Simulation summary

Calculations on tetragonal Li$_6$BeZrF$_{12}$ (I4$_1$/amd) with DFT (r2SCAN) yield a mean atomic volume of 9.8 Å3/atom. When it is measured, the volume is 10.05 Å³/atom (diffraction).
With r2SCAN + SOC, we obtain for BaSr3Sn2 (Pmc21) (remark: The undoped crystal's own electrons and holes change the coefficient by 10 μV/K or more up to 10¹⁹ per cm³ at 600 K and up to 10²⁰ at 900 K, and the second set's often at heavier doping and lower temperature too. Those values, of which some even have their sign reversed, hang on the gap, and on giving electrons and holes the same relaxation time. r2SCAN usually makes a gap too narrow) a 300 K conductivity-to-relaxation-time ratio (undoped) of 0.00039 ×10¹⁸ per Ω m s, a 600 K conductivity-to-relaxation-time ratio (undoped) of 0.072 ×10¹⁸ per Ω m s and a 900 K conductivity-to-relaxation-time ratio (undoped) of 0.52 ×10¹⁸ per Ω m s.
With AM05, we obtain for rhombohedral ordered Cd$_{0.25}$Zn$_{0.75}$Te (R3m) a calculated band gap of 0.90 eV.
With r2SCAN-L, we obtain for MnCo2Ge (Fm-3m) an enthalpy of formation of -0.27 eV per atom. In the lab, MnCo2Ge (Fm-3m) shows a formation enthalpy of -126.4 kJ/mol (powder, 298 K, high-temperature direct synthesis calorimetry).
Calculations on Mn6RuIr (P4/m) with DFT (r2SCAN) yield a stiffness coefficient c$_{11}$ of 274 GPa, a stiffness coefficient c$_{12}$ of 26.0 GPa, a stiffness coefficient c$_{13}$ of 101 GPa, a stiffness coefficient c$_{33}$ of 183 GPa, a stiffness coefficient c$_{44}$ of 119 GPa and a stiffness coefficient c$_{66}$ of 38.8 GPa.
With DFT (PBEsol), we obtain for CsK2InCl6 (R3) (+1% biaxial strain in the (0001) plane) a lowest zone-center optical phonon frequency (negative if imaginary) of 40.57 1/cm, an ε$_∞$ (isotropic average) of 2.556, a n$_{avg}$ (long-wavelength limit, mean over directions) of 1.599 and an optical birefringence (extraordinary minus ordinary) of -0.007.
With r2SCAN+rVV10, we obtain for C14 Laves phase TiCr$_2$ an enthalpy of formation of 0.09 eV per atom.
With DFT (r2SCAN), we obtain for triclinic BaAg$_2$CuV$_2$O$_8$ (P-1) a net magnetization of 0.00 μ_B/atom.
With DFT (r2SCAN), we obtain for orthorhombic Rb$_3$AgSi$_4$ (Pmmn) an E above hull of 0.0 meV per atom, a cohesive energy (E$_{coh}$) of 3.09 eV per atom and a D$_{calc}$ of 3.07 g/cm³.
Calculations on orthorhombic MgTiZnIn (Pmmm) with DFT (r2SCAN) yield an imaginary part of the interband dielectric function at 0.5 eV of 33, an imaginary part of the interband dielectric function at 0.75 eV of 31, an imaginary part of the interband dielectric function at 1 eV of 29, an imaginary part of the interband dielectric function at 1.25 eV of 26, an imaginary part of the interband dielectric function at 1.5 eV of 24 and an imaginary part of the interband dielectric function at 2 eV of 22.
With r2SCAN+rVV10, we obtain for LaP (P63/mmc) an electronic density of states at the Fermi level N(E$_F$) of 0.069 per eV per atom.
With DFT (r2SCAN), we obtain for orthorhombic Y$_4$RuZn$_3$ (Pmmm) a real part of the dielectric constant at a wavelength of 633 nm of 4.9 and an imaginary part of the relative permittivity at 633 nm of 17.
With DFT (PBEsol), we obtain for the (100) surface plane of tetragonal NiCu$_2$Al (I4/mmm) (3.5 Å film) a calculated band gap of 0.00 eV.
With r2SCAN+rVV10, we obtain for Ni (111)/Mo$_2$N (001) (remark: this method failed its lab check) an interfacial cleavage energy of 3.79 J m-2, a work of adhesion (capped at twice the metal surface energy) of 3.79 J m-2 and a wetting angle of 58 deg.
Calculations on tetragonal Zr$_2$MnNi$_9$ (P4/mmm) with DFT (r2SCAN) yield a net magnetization of 0.47 μ_B/atom.
With DFT (r2SCAN), we obtain for tetragonal LaOsGe$_3$ (I4mm) an rms Fermi velocity of 0.53 ×10⁶ m/s, an ω$_{log}$ of 14 meV, a λ-weighted rms phonon frequency √⟨ω²⟩ of 17 meV, an electron-phonon coupling constant λ times mean square phonon energy of 110 meV², a phonon energy ħω where cumulative λ(ω) reaches λ/2 of 14 meV and a high-energy cut-off of the phonon spectrum of 34 meV.
Calculations on rhombohedral ordered Sn$_{0.4}$Ge$_{0.6}$ (R3m) with DFT (PBEsol) yield an enthalpy of formation of 0.04 eV per atom.
With G0W0@r2SCAN, we obtain for trigonal GaAl$_2$C (P-3m1) a G0W0 electron lifetime at 2 eV of 11.7 fs, a G0W0 electron inelastic scattering length at 2 eV of 9.6 nm, a G0W0 electron inelastic scattering length at 5 eV of 2.3 nm, an inelastic lifetime τ of 2 eV holes in the G0W0 approximation of 14.4 fs and a hole λ$_{inel}$ (2 eV, G₀W₀) of 8.8 nm.
With hybrid DFT (HSE06), we obtain for interstitial Ca diffusion in zincblende zinc sulfide (doubly positive) (remark: this method missed its lab check) a ΔE$_m$ for three-dimensional migration of 0.79 eV.
With hybrid DFT (HSE06), we obtain for trigonal YHgTc$_2$O$_8$ (P-3m1) a largest sphere-integrated Tc moment magnitude of 0.21 Bohr magnetons.
With r2SCAN+rVV10, we obtain for orthorhombic ScThO$_3$ (Pnma) a rigidity modulus of 61 GPa and a Young's modulus of 164 GPa.
With r2SCAN+rVV10 shifted to the HSE06 gap, we obtain for Ag3TeI (R3) a calculated absorption onset energy minus bandgap of 0.04 eV, a lowest photon energy with direct absorption coefficient α$_{dir}$ ≥ 10 μm⁻¹ of 2.62 eV, a direct absorption coefficient at 589 nm of 6.4 per μm and an ideal PCE at 0.5 μm absorber thickness (direct transitions only) of 28.7 %.
Calculations on monoclinic GdMo$_2$SbO$_9$ (C2/c) with DFT (r2SCAN) yield an E above hull of 0.0 meV per atom, a cohesive energy (E$_{coh}$) of 5.71 eV per atom, a D$_{calc}$ of 4.93 g/cm³ and a formation energy with SOC of -2.366 eV per atom.
Calculations on tetragonal ZrTi$_2$Ir$_3$ (P4/mmm) with DFT (r2SCAN) yield an enthalpy of formation of -0.95 eV per atom.
Calculations on La$_2$Sn$_5$/Si (111) with DFT (r2SCAN) yield an interface energy E$_{int}$ of 0.23 J m-2.
With HSE06+D3(BJ), we obtain for 1T-NbTe2 (P-3m1) (+0.75% uniaxial strain along [11-20]) a mean atomic volume of 24.0 Å3/atom. Measurements on unstrained NbTe2 (C2/m) find a volume of 26.20 Å³/atom (diffraction).
Calculations on tetragonal NbF$_4$ (niobium tetrafluoride) (I4/mmm) with r2SCAN+rVV10 yield a Pugh's ratio B/G of 1.53, a longitudinal wave speed c$_L$ of 5.09 km s⁻¹, a v$_t$ of 3.00 km s⁻¹, a Debye sound velocity v$_D$ of 3.33 km s⁻¹, a θ$_{Debye}$ of 420 K and a κ$_{min}$ of 1.1 W/(m·K).
With PBEsol+DMFT, we obtain for hexagonal Y$_3$MnAl$_3$Pb$_2$ (P-62m) a largest persistent d-electron local moment in the paramagnet of 2.452 Bohr magnetons and a maximum instantaneous local moment of a d shell of 2.904 Bohr magnetons.
With DFT (r2SCAN), we obtain for orthorhombic La$_6$AgSi$_2$ (Immm) a Fermi-level DOS projected onto La 5d orbitals (per eV per La atom) of 1.07, a Fermi-level DOS projected onto La 4f orbitals (per eV per La atom) of 0.091, a Fermi-level DOS projected onto Ag 4d orbitals (per eV per Ag atom) of 0.10 and a Fermi-level DOS projected onto Si 3p orbitals (per eV per Si atom) of 0.22.
Calculations on monoclinic Ca$_2$HfWO$_6$ (P2$_1$/c) with hybrid DFT (HSE06) yield a largest sphere-integrated W moment magnitude of 0.89 Bohr magnetons.
Calculations on triclinic C$_9$H$_{10}$N$_2$S (P-1) with r2SCAN+rVV10 yield an E above hull of 184 meV per atom, a cohesive energy (E$_{coh}$) of 4.83 eV per atom and a D$_{calc}$ of 1.48 g/cm³.
Calculations on Li2TcF6 (P-31m) with DFT (r2SCAN) yield an E above hull of 0.0 meV per atom, a cohesive energy (E$_{coh}$) of 4.47 eV per atom and a D$_{calc}$ of 4.00 g/cm³.